First-principles data

compound & symmetry & expt. & method & remark & result \\
\hline
monoclinic Fe₃Ga₄ & C2/m & Debye temperature 230 K (base-centred monoclinic, calorimetric, specific heat) & r2SCAN meta-GGA & - & high-frequency edge of the phonon DOS 294 1/cm; mean phonon frequency 177 1/cm; first-moment Debye temperature 339 K; largest gap in the vibrational density of states (VDOS) 0 1/cm; ZPE 32.8 meV per atom; heat capacity per unit mass at constant volume and 298 K 0.365 kJ/(kg K) \\
cubic Cs₃BiO₃ & P2₁3 & - & r2SCAN+rVV10 & - & high-frequency edge of the phonon DOS 607 1/cm; highest LO phonon frequency at Γ 607 1/cm; mean phonon frequency 176 1/cm; first-moment Debye temperature 337 K; largest gap in the vibrational density of states (VDOS) 216 1/cm; ZPE 32.7 meV per atom \\
tarbuttite (zinc hydroxyphosphate) & - & - & r2SCAN meta-GGA & - & high-frequency edge of the phonon DOS 3637 1/cm; mean phonon frequency 579 1/cm; first-moment Debye temperature 1110 K; largest gap in the vibrational density of states (VDOS) 2484 1/cm; ZPE 107.6 meV per atom; heat capacity per unit mass at constant volume and 298 K 0.599 kJ/(kg K) \\
monoclinic In₂Sn₂Te₅ & C2/m & - & r2SCAN+rVV10 & has imaginary modes; may be too low, without LO-TO splitting & high-frequency edge of the phonon DOS 196 1/cm \\
orthorhombic Sc₃SbTe₂ & Immm & - & r2SCAN+rVV10 & - & high-frequency edge of the phonon DOS 227 1/cm; mean phonon frequency 139 1/cm; first-moment Debye temperature 266 K; largest gap in the vibrational density of states (VDOS) 0 1/cm; ZPE 25.8 meV per atom; heat capacity per unit mass at constant volume and 298 K 0.280 kJ/(kg K) \\
monoclinic magnesium sesquicarbide & C2/m & - & r2SCAN meta-GGA & - & high-frequency edge of the phonon DOS 1879 1/cm; highest LO phonon frequency at Γ 1879 1/cm; mean phonon frequency 502 1/cm; first-moment Debye temperature 962 K; largest gap in the vibrational density of states (VDOS) 506 1/cm; ZPE 93.3 meV per atom \\
triclinic FeTa₂F₁₂ & P1̄ & - & r2SCAN+U+rVV10 & - & high-frequency edge of the phonon DOS 740 1/cm; highest LO phonon frequency at Γ 739 1/cm; mean phonon frequency 295 1/cm; first-moment Debye temperature 565 K; largest gap in the vibrational density of states (VDOS) 99 1/cm; ZPE 54.8 meV per atom \\
orthorhombic CsTbCdTe₃ & Cmcm & - & r2SCAN+rVV10 & - & high-frequency edge of the phonon DOS 173 1/cm; highest LO phonon frequency at Γ 173 1/cm; mean phonon frequency 89 1/cm; first-moment Debye temperature 170 K; largest gap in the vibrational density of states (VDOS) 0 1/cm; ZPE 16.5 meV per atom \\